When Cu2S4SnZn (I-4) is measured, the volume is 20.02 Å³/atom (293 K, diffraction). HSE gives PMCA Cu2S4SnZn a volume per atom of 20 Å^3/atom.

r²SCAN predicts that Fe3NiZr8 (No. 89) has a volume per atom of 19 Å^3/atom.

r²SCAN gives HfSn2 (Cmcm) a volume per atom of 23 Å^3/atom.

r2SCAN+rVV10 predicts that K2(NO2)Br (Pbca) has a volume per atom of 23 Å^3/atom.

Experiment gives BiO2 (P21/m) a volume of 23.80 Å³/atom (298 K, diffraction). r²SCAN predicts that BiO2 (No. 160) has a volume per atom of 14 Å^3/atom.

r²SCAN gives MgYPd (P-62m) a volume per atom of 22 Å^3/atom.

r²SCAN gives HfNiSi3 (No. 10) (under biaxial strain of +1.6% in the (100) plane) a volume per atom of 15 Å^3/atom.

In experiments on MoNTa (P4/nmm), the volume is 12.34 Å³/atom (diffraction). PET-OMat-S (machine-learned potential) gives MoNTa (No. 129) a volume per atom of 13 Å^3/atom.

r²SCAN predicts that Pb4S7SeTa4 (No. 8) has a volume per atom of 22 Å^3/atom.

GGA-PBEsol gives Eu2BiSb2 (Immm) (+1% uniaxial strain along [010]) a volume per atom of 30 Å^3/atom.

GGA-PBEsol predicts that Ag2I4Zn (No. 39) has a volume per atom of 34 Å^3/atom.

LDA predicts that Ca5Pb4Al (P4/mmm) has a volume per atom of 27 Å^3/atom.